Experimental results

- B5H8C3 (P-1, Z = 4, 296 K, diffraction): unit cell volume (experimental) 609.2 Å³
- Y4GaSbS9 (Aea2, Z = 8, 293 K, diffraction): unit cell volume (experimental) 2601 Å³
- ErSb (NaCl type, Fm-3m, 8 atoms per cell): unit cell volume (experimental) 228.1 Å³
- Fe2TeO6 (P42/mnm, 18 atoms per cell, diffraction): unit cell volume (experimental) 192.4 Å³
- Ca5(PO4)3F (apatite, P63/m, Z = 2, X-ray diffraction): unit cell volume (experimental) 522 Å³
- Rb8ThMo6O24 (C2/c, Z = 4, 293 K, diffraction): unit cell volume (experimental) 2823 Å³
- TiCo2 (TiCo2(c), cubic, Fd-3m, Z = 8): unit cell volume (experimental) 301.6 Å³
- YbRhIn2 (Cmcm, Z = 4, X-ray diffraction): unit cell volume (experimental) 345.8 Å³
- TbCo2Si2 (I4/mmm, 10 atoms per cell, diffraction): unit cell volume (experimental) 148.2 Å³
- Na4V2(PO4)3 (NASICON, rhombohedral, R-3c, hexagonal axes, Z = 6): unit cell volume (experimental) 1478 Å³
- NaNbO3 (Pbcm, Z = 8, diffraction): unit cell volume (experimental) 475.4 Å³
- CoO (rock salt, Fm-3m, 8 atoms per cell, X-ray diffraction): unit cell volume (experimental) 77.45 Å³
- CeCuSi (P63/mmc, 6 atoms per cell, polycrystal, powder X-ray diffraction): unit cell volume (experimental) 124.2 Å³
- NbBi4ClO8 (Pna21, 56 atoms per cell, diffraction): unit cell volume (experimental) 867.9 Å³
- PbF2 (β, fluorite type, Fm-3m, Z = 4): unit cell volume (experimental) 208.2 Å³
- Te2AuCl (Cmcm, Z = 4, diffraction): unit cell volume (experimental) 418.5 Å³
- OsS2 (Pa-3, Z = 4, single crystal, 293 K, single-crystal X-ray diffraction): unit cell volume (experimental) 177.4 Å³
- B4PbO7 (Pmn21, 24 atoms per cell, 293 K, diffraction): unit cell volume (experimental) 206 Å³
- C4H5O4N2Cl (P21/c, 64 atoms per cell, 294 K, diffraction): unit cell volume (experimental) 680.5 Å³
- Ta5GeB2 (I4/mcm, Z = 4): unit cell volume (experimental) 450.7 Å³
- SrFeH8C6N8 (P21/c, Z = 2, 300 K, diffraction): unit cell volume (experimental) 605.3 Å³
- TlS (tetragonal, I4/mcm, 16 atoms per cell): unit cell volume (experimental) 412 Å³
- Ca5P3O12F (P63/m, 42 atoms per cell, diffraction): unit cell volume (experimental) 523.6 Å³
- ScSnPt2 (Fm-3m, Z = 4, diffraction): unit cell volume (experimental) 276.4 Å³